r2SCAN+rVV10 run on ZrSiO4(110)/BaAgP(10-10) finished: ideal work of separation = 0.42 J m⁻², closest atomic contact across the interface = 2.29 Å, dipole-induced potential shift at the interface = 0.47 eV
r2SCAN run on SnZr2GeTe2 (space group P-4m2) finished: band center ε_5p − EF of occupied Te states = -3.91 eV
HSE06 run on RuTeSe (space group Pmn21) finished: calculated band gap = 1.3 eV
r2SCAN run on Zn2Na2Si2O7 (space group Ama2) finished: formation enthalpy = -2.4 eV per atom
r2SCAN+rVV10 with HSE06 band edges run on Bi4Se3S3 (space group Pmc21), S_Bi, Wyckoff site 2b, x = 0.5, y = 0.21, z = 0.65 (remark: further charges may be stable) finished: emission bandwidth at 300 K for hole capture by a center of charge -1 = 0.30 eV
r2SCAN+rVV10 run on PaMgRb2Se4 (space group P2/m) finished: Mg-site Vzz = 0.39 ×10²¹ V/m², electric field gradient asymmetry η at the magnesium nucleus = 0.93, magnitude of the Mg quadrupole coupling constant = 1.86 MHz, max. NQR freq. (Mg) = 0.499 MHz
r2SCAN with HSE06 band edges run on ScGa7N8 (space group Cm), Ga on N's site, site 2a at 0.69 0 0.0, in the growth that favours it most (remark: further charges may be stable) finished: formation energy with the Fermi level at midgap = 4.61 eV
HSE06 run on ZnPd2Mg (space group P4/mmm) finished: formation enthalpy = -0.8 eV per atom
r2SCAN run on (103)-oriented stannite-type SnMnCu2Se4 surface, terminated by Cu over Se and Sn finished: WF = 5.3 eV
r2SCAN+rVV10 run on Al(111)/Ba2MgWO6(111), fit 2 finished: closest atomic contact across the interface = 1.86 Å, dipole-induced potential shift at the interface = 3.16 eV
r2SCAN run on AlB2 (space group P6/mmm) (remark: without LO-TO splitting) finished: ω_max(Γ) = 993 cm-1 [observed: highest zone-centre phonon 980 cm⁻¹ (hexagonal AlB2-type, Raman scattering)]
r2SCAN run on NiPdGe2 (space group P21/m) finished: V/N = 15 Å³ per atom
r2SCAN run on Ca2Pd2Pt2As3 (space group I-4m2) finished: bulk modulus K = 109 GPa
r2SCAN+rVV10 run on GdNaTe2 (space group R-3m) finished: per-atom electron population of the occupied Gd(5d) states = 1.9, per-atom electron population of the occupied Gd(4f) states = 7.1, normalized first moment of the occupied Gd 4f projected density of states about the VBM = -5.09 eV, per-atom electron population of the occupied Te(5s) states = 1.7, normalized first moment of the occupied Te 5s projected density of states about the VBM = -10.15 eV, per-atom electron population of the occupied Te(5p) states = 4.8
r2SCAN+rVV10 run on Hg3CdBr8 (space group R-3m) finished: V/N = 29 Å³ per atom
r2SCAN+rVV10 run on NbKH2Cl8 (space group P-1) finished: hole mass mh at 5 degrees from [111] = 3.9 m₀, hole mass mh at 19 degrees from [1−1−1] = 9.5 m₀, hole mass mh at 11 degrees from [01−1] = 12 m₀
r2SCAN run on IrRuFeGe (space group F-43m) finished: unscreened Drude plasma frequency ħω_p = 4.10 eV, energy of the lowest plasmon mode = 21.08 eV, percentage of solar radiation absorbed by an opaque slab = 48 %, visible light transmission (VLT) through a 10 nm film = 16 %, average imaginary part of the interband relative permittivity (800–2500 nm) = 15
r2SCAN+U run on β-BiFeO3 (space group Pnma) finished: electron effective mass along [100] = 2.0 m₀, electron mass parallel to the b-axis = 2.2 m₀, electron effective mass along the c axis = 2.3 m₀
strained cells' stresses (r2SCAN) run on ScSe2 (space group C2/m) finished: longitudinal (P-wave) modulus fed into AMSET = 82 GPa
r2SCAN run on VMoFe2 (space group P4/mmm) finished: ⟨μ_spin(V)⟩ including induced moments = 1.48 Bohr magnetons, ⟨μ_spin(Fe)⟩ including induced moments = 2.39 Bohr magnetons
PBEsol run on CuLaS2 (space group P3m1), under +2.25% shear between [0001] and [1-100] finished: lowest zone-center optical phonon frequency (negative if imaginary) = 73.21 cm-1
r2SCAN run on Mo3KCsO10 (space group P-1) finished: hole effective mass mh* at 4° from [100] = 7.2 m₀, hole effective mass mh* at 14° from [010] = 40 m₀
HSE06 run on B19 TiPt (space group Pmma), +1.5% uniaxial strain along [001] (remark: without LO-TO splitting) finished: ω_max(Γ) = 262 cm-1
HSE06 run on Ga2In5N7 (space group I-4m2) finished: V/N = 14 Å³ per atom
r2SCAN run on SnGa2Ag9 (space group P4/mmm) finished: C11 = 110 GPa, C12 = 90.0 GPa, C13 = 84.0 GPa, C33 = 110 GPa, C44 = 33.5 GPa, C66 = 38.9 GPa
r2SCAN + spin-orbit coupling run on Bi4GeS7 (space group Cm) (remark: The undoped crystal's own electrons and holes change the coefficient by 10 μV/K or more up to 10¹⁹ per cm³ at 600 K and up to 10²⁰ at 900 K, and the second set's often at heavier doping and lower temperature too. Those values, of which some even have their sign reversed, hang on the gap, and on giving electrons and holes the same relaxation time. r2SCAN usually makes a gap too narrow. HSE06 gives these bands a gap of 0.56 eV) finished: intrinsic Seebeck coefficient at 300 K = -303 μV K⁻¹, intrinsic Seebeck coefficient at 600 K = -164 μV K⁻¹, intrinsic Seebeck coefficient at 900 K = -126 μV K⁻¹
RPA@r2SCAN run on Li2PbF6 (space group P-31m) finished: formation enthalpy = -2.5 eV per atom
evGW0@PBEsol run on Mg3SnSi2O8 (space group C2/m), -2% biaxial strain in the (100) plane finished: calculated min. direct gap = 4.191 eV
r2SCAN run on Nb2Ni3Rh3 (space group Pmmm) (remark: metallic, and in good metals electrons carry most of the heat) finished: K/G = 2.08, longitudinal wave speed cL = 6.25 km/s, vt = 3.38 km/s, Debye-averaged speed of sound = 3.77 km/s, Debye temperature = 474 K, lower limit of lattice thermal conductivity = 1.3 W/m-K
r2SCAN+rVV10 run on HfLiRbSe3 (space group Cmcm) finished: electron effective mass along [100] = 0.32 m₀, electron effective mass along the c axis = 0.43 m₀, electron mass parallel to the b-axis = 18 m₀
TM run on Y2TeS (space group R3m) finished: average Fermi velocity = 3.171 10⁵ m/s
r2SCAN run on ZrUK2S4 (space group P2/m) finished: Zr-site Vzz = -1.74 ×10²¹ V/m², electric field gradient asymmetry η at the zirconium nucleus = 0.79, magnitude of the Zr quadrupole coupling constant = 7.39 MHz, max. NQR freq. (Zr) = 2.02 MHz